According to r2SCAN, Bi2Gd6Ru (P-62m) has a cell volume per atom of 28.6 Å3/atom.
At the PBE0 level, Cu2NiSn (Fm-3m) shows a formation enthalpy of 0.01 eV/atom. When Cu2NiSn (alloy, Fm-3m) is measured, the formation enthalpy is -56.39 kJ/mol (298 K, tin solution drop calorimetry).